| Compound | Space group | System | Functional | Remark | Result | experimental value |
|---|---|---|---|---|---|---|
| KSrPdAg | Amm2, orthorhombic | - | PBEsol | - | formation energy from the elements -0.1 eV/atom | - |
| SrAl2SnSi | P3m1, trigonal | - | r²SCAN | - | closest Al–Si contact distance 2.56 angstrom; closest Al–Sn contact distance 2.69 angstrom; closest Sr–Si contact distance 3.22 angstrom | - |
| La4PdAgAu2 | R-3m, rhombohedral | - | r²SCAN | - | Drude plasma frequency 4.46 eV; rms Fermi velocity ⟨v_F²⟩^(1/2) 4.80 ×10⁵ m/s; ρ·λ 12.7 ×10⁻¹⁶ Ω m²; lowest plasma frequency ωp 4.25 eV; max. plasma freq. 4.56 eV; resistivity × MFP along the best axis 12.2 ×10⁻¹⁶ Ω m² | - |
| BaSiS3 | C2/m, monoclinic | - | PBEsol | - | median of the optical transition energies 6.354 eV | - |
| Ba3Zn2As4 | C2/m, monoclinic | conduction electrons | r2SCAN + spin-orbit coupling | The undoped crystal's own electrons and holes change the coefficient by 10 μV/K or more up to 10²⁰ per cm³ at 300 K, up to 10²⁰ at 600 K and up to 10²⁰ at 900 K, and the second set's often at heavier doping and lower temperature too. Those values hang on the overlap, and on giving electrons and holes the same relaxation time. r2SCAN can close a real gap. HSE06 gives these bands no gap | maximum power factor per unit relaxation time (PF/τ) at 300 K 3.1 ×10¹⁰ W/(m K² s); maximum power factor per unit relaxation time (PF/τ) at 600 K 5.0 ×10¹⁰ W/(m K² s); maximum power factor per unit relaxation time (PF/τ) at 900 K 7.7 ×10¹⁰ W/(m K² s) | - |
| Cs2MgH4 | I4/mmm | - | r²SCAN | - | static k value 9 | - |
| Al17.6Si17.2Sr3.4O56.8N4.9 glass | - | - | HSE06 | a learned potential made the glass | computed gap with tail states 4.970 eV | - |
| In2RuNbO8 | P2/c | - | r²SCAN | - | computed Eg 1.1 eV | - |
| RbLiAl2Cl8 | R-3 | - | r2SCAN+rVV10 | - | E_hull 0.0 meV per atom; cohesive energy 3.74 eV/atom; ρ 2.39 g/cc | - |
| Au3GaTe4 | I-42m, tetragonal | - | r²SCAN | - | formation energy from the elements -0.1 eV/atom | - |
| LaAlGe | I41md | - | r²SCAN | - | cell volume per atom 24 Å³ per atom | volume 23.23 Å³/atom (diffraction) |
| CuAsTe | C2/m, monoclinic | - | r²SCAN | - | ρ 6.05 g/cc | - |
| Cu2ZrTe3 | C2/m, monoclinic | substitutional vanadium on the Zr site, in the growth that favours it most | r2SCAN+rVV10 with HSE06 band edges | further charges may be stable | E_form (EF at midgap) 0.42 eV | - |
| MnNiIrSn | Pmmm | - | WC | - | magnetization M 1.0 μB per atom | - |
| CsKWF6 | P-31c | - | r2SCAN+U | - | computed smallest valence-to-conduction band separation at the same k-point 2.32 eV; computed E_gap with SO coupling 2.24 eV | - |
| Ba3Sc2Ge4O14 | C2, monoclinic | - | HSE06 | - | computed Eg 4.7 eV | - |
| cesium tellurite (Cs2TeO3) | P321, trigonal | - | r2SCAN+rVV10 | - | stiffness coefficient c11 40.0 GPa; stiffness coefficient c12 21.9 GPa; stiffness coefficient c13 14.0 GPa; stiffness coefficient c33 37.4 GPa; stiffness coefficient c44 6.4 GPa; stiffness coefficient c14 -2.3 GPa | - |
| Eu3Bi2S4F4 | I4/mmm, tetragonal | 151Eu Mössbauer spectrum | r2SCAN+rVV10 | - | ⟨δ⟩ relative to EuF3 -10.8 mm/s | - |
| MgTcBr6 | P-31m, trigonal | - | r2SCAN+rVV10 | - | spacing between the uppermost valence band and the next one of like spin 0.03 eV | - |
| scheelite-type strontium chromate | - | substitutional N on the O site, in the growth that favours it most | r2SCAN with HSE06 band edges | further charges may be stable | E_form (EF at midgap) 3.80 eV | - |
| Sr8Pd23PtO32 | I-4m2 | - | r²SCAN | - | cell volume per atom 12 Å³ per atom | - |
| Ag3CrBr2F6 | P-1, triclinic | - | r2SCAN+U | - | N(EF) 0.28 per eV per atom | - |
| Cu4Te5Se | Pmmn, orthorhombic | - | r²SCAN | - | cell volume per atom 24 Å³ per atom | - |
| KCuZrSe3 | Cmcm, orthorhombic | substitutional Ba on the K site | r2SCAN with HSE06 band edges | - | E(0/+1) - E_VBM 1.01 eV; donor ionization energy (0/+1) 0.00 eV | - |
| Cu3PSe4 | I-42m | - | r²SCAN | - | formation energy from the elements -0.2 eV/atom | - |
| Sn3TeS6 | C2, monoclinic | - | vdW-DF3-opt2 | - | computed smallest valence-to-conduction band separation at the same k-point 0.28 eV | - |
| MgMn8Si10O30 | P1, triclinic | - | r²SCAN | - | bulk elastic modulus 104 GPa | - |
| La4Cd2TlIn | R-3m, rhombohedral | - | r²SCAN | - | cell volume per atom 31 Å³ per atom | - |
| Ca2PdGa3 | Fmmm, orthorhombic | - | r²SCAN | - | Pd 4d electron count per atom (filled states) 9.4; palladium 4d band centre (filled states only, Fermi level at zero) -2.94 eV; Ga 4s electron count per atom (filled states) 1.3; gallium 4s band centre (filled states only, Fermi level at zero) -6.16 eV; Ga 4p electron count per atom (filled states) 2.5; gallium 4p band centre (filled states only, Fermi level at zero) -2.27 eV | - |
| Mg2Tl | P-62m, hexagonal | - | r²SCAN | - | formation energy from the elements -0.1 eV/atom | - |
| LiLu2RuO6 | P21/c, monoclinic | -1.6% uniaxial strain along [010] | HSE06 | - | cell volume per atom 11 Å³ per atom | - |
| Pt6AuIn | P4/mmm, tetragonal | - | HSE06 | - | computed Eg 0.0 eV | - |